* V5O5H2 (Cm): r2SCAN+U+rVV10 mean atomic volume 9.8 Å³/atom
* HfSiC2 (P3m1): rSCAN mean atomic volume 13.0 Å³/atom
* Fe5Sb4 (Imm2): r2SCAN meta-GGA mean atomic volume 17.4 Å³/atom
* Fe2KAs2 (I4/mmm): r2SCAN meta-GGA mean atomic volume 21.7 Å³/atom
* SrTa2O6 (P4/mmm): HSE06 hybrid DFT mean atomic volume 13.6 Å³/atom; vs experiment: SrTa2O6 (Pnma): volume 13.12 Å³/atom (diffraction)
* Ga2MgSiN4 (Cmc21): DFT (PBE) mean atomic volume 11.3 Å³/atom
* Be2Ge (Fm-3m): r2SCAN meta-GGA mean atomic volume 12.9 Å³/atom
* Pb2Rh (I4/mcm): r2SCAN meta-GGA mean atomic volume 22.2 Å³/atom; vs experiment: volume 21.64 Å³/atom (diffraction)